First-principles data

- TmZn (space group Pm$\bar{3}$m, #221): DFT (PBEsol) bulk modulus K 73 GPa [experiment: bulk modulus = 70.7 GPa (300 K)]
- DyBi$_{2}$O$_{4}$Br(0 0 1) surface (space group P4/mmm, #123), terminated by half a plane of Br over Bi: DFT (r2SCAN) (remark: 4f levels left out) half the trace of the surface stress tensor (tensile positive) 0.3 N/m
- Ti$_{3}$P$_{2}$ (space group Pnma, #62): DFT (r2SCAN) mean Bader atomic volume of titanium 10.9 Å³, mean Bader atomic volume of phosphorus 21.3 Å³
- CaLa4Si3O13 (space group P63): Boltzmann equation in r²SCAN ratio of coherence conductivity κ$_{c}$ to total lattice thermal conductivity κ$_{L}$ at 300 K (BTE with the r2SCAN functional) 28.23 %, max/min LTC anisotropy at 300 K (DFT-r2SCAN + BTE) 1.13, smallest principal value of the lattice thermal conductivity tensor at 300 K from the Boltzmann transport equation with r²SCAN 1.80 W/(m K), average phonon linewidth-to-frequency ratio at 300 K from the Boltzmann transport equation with r2SCAN 2.79 %, average κ$_{L}$ (r2SCAN, 300 K) 1.88 W/(m K) [experiment: CaLa4Si3O13 (P63/m): thermal conductivity = 1.9 W/(m K) (single crystal, along c)]
- C$_{8}$H$_{8}$N$_{2}$O$_{2}$ (space group P$\bar{1}$, #2): r²SCAN+rVV10 distance between the nearest hydrogen and nitrogen atoms 1.02 Å, distance between the nearest carbon and hydrogen atoms 1.08 Å, distance between the nearest carbon and oxygen atoms 1.26 Å, distance between the nearest carbon and nitrogen atoms 1.32 Å, d$_{NN}$(C–C) 1.38 Å
- Ca$_{2}$ZnN$_{2}$ (space group I4/mmm, #139), free holes: HSE06 with spin–orbit coupling S (900 K, doping 1e+18 cm⁻³) 724 μV/K, S (900 K, doping 1e+19 cm⁻³) 527 μV/K, S (900 K, doping 1e+20 cm⁻³) 330 μV/K, S (900 K, doping 1e+21 cm⁻³) 144 μV/K
- TiN(100) [Fm$\bar{3}$m]/YAg(110) [Pm$\bar{3}$m] interface: r²SCAN+rVV10 work of separation W$_{sep}$ 1.90 J/m², shortest interfacial contact distance 2.35 Å, contact potential difference (CPD) -0.52 eV
- CsH$_{3}$P$_{2}$O$_{6}$ (space group P$\bar{1}$, #2): DFT (r2SCAN) ratio of bulk modulus to shear modulus 2.18, longitudinal speed of sound 3.39 km s⁻¹, S-wave velocity V$_{S}$ 1.81 km s⁻¹, mean sound velocity v$_{m}$ 2.02 km s⁻¹, Debye temperature 248 K, κ$_{L}$,min 0.66 W/(m K)
- BiAs$_{3}$S$_{6}$ (space group P2$_{1}$/m, #11): HSE06 with spin–orbit coupling intrinsic electrical conductivity divided by the relaxation time at 600 K 5.1e-05 ×10¹⁸ per Ω m s, intrinsic electrical conductivity divided by the relaxation time at 900 K 0.0046 ×10¹⁸ per Ω m s
- Sr$_{3}$CaTe$_{4}$ (space group Cmmm, #65), at a temperature of 600 K: r²SCAN+rVV10 intragrain lattice thermal conductivity along a for a grain size of 100 nm 2.5 W/(m K), b-axis lattice thermal conductivity of a single 100 nm grain 2.3 W/(m K), intragranular κ$_{lat}$ along the c axis (grain size 100 nm) 2.6 W/(m K)
- Co$_{3}$Al (space group P4/mmm, #123): DFT (r2SCAN) total magnetic moment per atom 1.20 μB/atom
- GaV$_{2}$O$_{4}$ (space group I4$_{1}$/amd, #141): r²SCAN+U volume 10.5 Å^3/atom
- Y$_{3}$Ni$_{6}$Si$_{2}$ (space group Im$\bar{3}$m, #229): DFT (r2SCAN) interstitial electron count per f.u. 0.25
- ScAlN2 (space group Pmc21), Al on N's site, site 2a at 0 0.18 0.56, in the growth that favours it most: r²SCAN with HSE06 band edges (remark: further charges may be stable) formation energy at the VBM for charge state -2 11.72 eV
- Na2LiInSb2 (space group Ibam): r²SCAN+rVV10 shifted to the HSE06 gap refractive index at 589 nm for light polarized along a 4.17, n$_{b}$(589 nm) 3.99, real part of the refractive index for E ∥ c at 589 nm 4.98
- Li$_{2}$MnSiO$_{4}$ (space group Pmn2$_{1}$, #31): hybrid DFT (HSE06) max. abs. magnetic moment per Mn atom (within atomic spheres) 4.10 μB
- YNi2Sn (space group Fm-3m): DFT (r2SCAN) Y 4d orbital occupancy per atom 2.5, yttrium 4d band centre (filled states only, Fermi level at zero) -2.77 eV, Ni 3d orbital occupancy per atom 9.0, nickel 3d band centre (filled states only, Fermi level at zero) -1.68 eV, Sn 5s orbital occupancy per atom 1.3, tin 5s band centre (filled states only, Fermi level at zero) -8.31 eV
- Rb$_{2}$VO$_{3}$ (space group Cmcm, #63): r²SCAN+U valence-band effective DOS at 300 K 2.8e+21 cm^-3, spacing between the uppermost valence band and the next one of like spin 0.00 eV, depth of the opposite-spin valence-band top below the VBM 1.89 eV
- InAlSb2 (space group P-4m2), O on Sb's site: r²SCAN+rVV10 with HSE06 band edges (+/-) thermodynamic transition level above the valence band edge 0.26 eV, (+/-) thermodynamic transition level below the conduction band edge 1.00 eV
- Ba3Pd6In5 (space group Immm): DFT (r2SCAN) In 5p orbital occupancy per atom 2.2, indium 5p band centre (filled states only, Fermi level at zero) -2.38 eV
- Ca$_{3}$PbF$_{8}$ (space group Pm$\bar{3}$m, #221): PET-MAD-S 1.6 (machine-learned potential) bulk modulus K 81 GPa
- Zr$_{2}$Zn$_{2}$InAl (space group P$\bar{6}$m2, #187): DFT (r2SCAN) absolute value of the nuclear quadrupole coupling constant of indium 164 MHz, highest pure quadrupole resonance frequency of indium 27.4 MHz, EFG V$_{zz}$ (Al) 1.86 ×10²¹ V/m², asymmetry parameter of the electric field gradient at Al 0.00, absolute value of the nuclear quadrupole coupling constant of aluminum 6.60 MHz, highest pure quadrupole resonance frequency of aluminum 1.98 MHz
- Cu$_{2}$CrInO$_{4}$ (space group C2/m, #12): DFT (r2SCAN) (remark: not the ground state) calculated bandgap 1.12 eV
- Ti3CSbN (space group P-3m1): DFT (r2SCAN) ratio of absorption cross-section to particle volume for a small sphere suspended in water at wavelengths of 400 to 700 nm 20 μm²/μm³, ratio of absorption cross-section to particle volume for a small sphere suspended in water at wavelengths of 700 to 1350 nm 4.4 μm²/μm³
- Li$_{3}$SbO$_{4}$ (space group P2/c, #13), oxygen-site nitrogen (N$_{O}$), 4g position, fractional coordinates 0.28, 0.4, 0.51, growth environment where the defect forms most readily: r²SCAN with HSE06 band edges defect formation energy with E$_{F}$ halfway between the VBM and CBM 2.91 eV
- HgCdSi2P4 (space group I-4), (101) surface: r²SCAN+rVV10 (remark: may be polar) surface energy 1.05 J/m²
- Al$_{3}$BN$_{4}$ (space group Pmn2$_{1}$, #31), temperature: 300, grain: 20: hybrid DFT (HSE06) lattice thermal conductivity along the most conductive direction at 300 K from the Boltzmann transport equation with HSE06 125.85 W/(m K), average isotopically pure lattice thermal conductivity at 300 K (BTE, HSE06) 118.07 W/(m K), fractional four-phonon scattering rate Γ$_{4}$/Γ$_{tot}$ of heat-carrying phonons at 300 K from the HSE06 Boltzmann transport equation (BTE) 1.0 %, MFP below which phonons contribute 50% of κ$_{lat}$ at 300 K (HSE06, BTE) 226.6 nm, HSE06 lattice thermal conductivity in the a direction at 300 K from the phonon BTE 115.55 W/(m K), HSE06-BTE κ$_{l}$ ∥ b at 300 K 109.92 W/(m K)
- Sr$_{2}$Zr$_{7}$O$_{16}$(01$\bar{1}$2) surface (space group R$\bar{3}$, #148), terminated by O over O, O, Zr and Sr, from the bulk band edges: hybrid DFT (HSE06) E$_{vac}$ − E$_{VBM}$ 7.93 eV
- CaYNi$_{4}$Si$_{4}$ (space group P4/mmm, #123): DFT (r2SCAN) distance between the nearest nickel and silicon atoms 2.29 Å, distance between the nearest yttrium and silicon atoms 3.05 Å, distance between the nearest calcium and silicon atoms 3.07 Å
- Pd$_{13}$Be$_{11}$Ga$_{2}$ (space group Cmmm, #65): DFT (PBEsol) E$_{form}$ -0.61 eV atom⁻¹
- Ca$_{4}$InSnN$_{2}$ (space group Amm2, #38): DFT (r2SCAN) Sn 5p orbital occupancy per atom 3.1, tin 5p band centre (filled states only, Fermi level at zero) -2.07 eV, N 2p orbital occupancy per atom 4.8, nitrogen 2p band centre (filled states only, Fermi level at zero) -1.37 eV
- K2NiF4-type Ba$_{2}$PbO$_{4}$, free holes: r²SCAN with spin–orbit coupling S (600 K, doping 1e+18 cm⁻³) 814 μV/K, S (600 K, doping 1e+19 cm⁻³) 615 μV/K, S (600 K, doping 1e+20 cm⁻³) 417 μV/K, S (600 K, doping 1e+21 cm⁻³) 219 μV/K